First-principles data

Al3P2As (P3m1) | r2SCAN meta-GGA | lattice constant a: 3.917 Å | lattice constant c: 9.596 Å | density: 2.837 g/cm³ | mean distance to the nearest neighbour: 2.382 Å | shortest distance from Al to its first shell of neighbours: 2.369 Å | longest distance from Al to its first shell of neighbours: 2.453 Å
HfZrMnFe (F-43m) | DFT (PBEsol) | lattice constant a: 6.239 Å
Sc2ZnGa (P4/mmm), lithium substituting for gallium (LiGa), 1 in 8 | r2SCAN meta-GGA | lattice constant a: 4.720 Å | lattice constant c: 3.341 Å | mean distance from the doped site to its 8 nearest neighbours: 2.911 Å | change in volume per atom: 0.636 %
ScBi2O4I (P4/mmm) | r2SCAN meta-GGA | lattice constant a: 3.821 Å | lattice constant c: 9.634 Å | density: 7.720 g/cm³ | mean distance to the nearest neighbour: 2.406 Å | mean distance from Sc to its 8 nearest neighbours: 2.297 Å
parawollastonite-type cadmium metasilicate | SCAN | lattice constant a: 6.963 Å | lattice constant b: 7.266 Å | lattice constant c: 15.050 Å | cell angle β: 94.86 degrees; vs experiment: a = 6.946, b = 7.256, c = 15.07 Å (on the paper's own axes)
SrInSn4 (Immm) | DFT (PBEsol) | lattice constant a: 4.598 Å | lattice constant b: 7.020 Å | lattice constant c: 10.50 Å | density: 6.638 g/cm³ | mean distance to the nearest neighbour: 3.104 Å | shortest distance between two atoms: 2.970 Å
Y3Sc2InN6 (P3m1) | DFT (PBEsol) | lattice constant a: 3.334 Å | lattice constant c: 16.14 Å | density: 5.938 g/cm³ | mean distance to the nearest neighbour: 2.331 Å
Pb2Sn2STe3 (P4/mmm) | r2SCAN meta-GGA | lattice constant a: 4.497 Å | lattice constant c: 12.60 Å | density: 6.951 g/cm³ | mean distance to the nearest neighbour: 3.078 Å
BaNiSi (P4/nmm) | r2SCAN meta-GGA | lattice constant a: 4.039 Å | lattice constant c: 9.977 Å | density: 4.573 g/cm³ | mean distance to the nearest neighbour: 2.638 Å | shortest distance between two atoms: 2.277 Å
RuPdGaAl (F-43m), tin substituting for gallium (SnGa), 1 in 8 | r2SCAN meta-GGA | lattice constant a: 6.061 Å | mean distance from the doped site to its 8 nearest neighbours: 2.673 Å | change in volume per atom: 1.718 %
RbAlBiH (R3m) | HSE06 hybrid DFT | lattice constant a: 4.490 Å | lattice constant c: 20.04 Å | density: 4.590 g/cm³ | mean distance to the nearest neighbour: 2.243 Å | mean distance from Bi to its 3 nearest neighbours: 2.772 Å
SnSi3CGe3 (Pm), phosphorus substituting for germanium (PGe) (site 3 of 6), 1 in 12 | r2SCAN meta-GGA | lattice constant a: 7.727 Å | lattice constant b: 3.820 Å | lattice constant c: 11.28 Å | mean distance from the doped site to its 4 nearest neighbours: 2.408 Å | change in volume per atom: -0.805 %
Sb2S2Se (Immm) | r2SCAN meta-GGA | lattice constant a: 3.983 Å | lattice constant b: 5.451 Å | lattice constant c: 12.49 Å | density: 4.736 g/cm³ | mean distance to the nearest neighbour: 2.756 Å
La2AuAl6Ge4 (R-3m) | r2SCAN meta-GGA | lattice constant a: 4.260 Å | lattice constant c: 53.21 Å
hcp cadmium (P63/mmc) | r²SCANh | lattice constant a: 2.985 Å | lattice constant c: 5.621 Å; vs experiment: a = 2.979, c = 5.616 Å (hcp, 293 K)
InAlTe2 (I4/mcm), started as I4/mcm | DFT (PBEsol) | lattice constant a: 8.322 Å | lattice constant c: 6.678 Å | density: 5.701 g/cm³ | mean distance to the nearest neighbour: 2.822 Å | shortest distance from In to another atom: 3.339 Å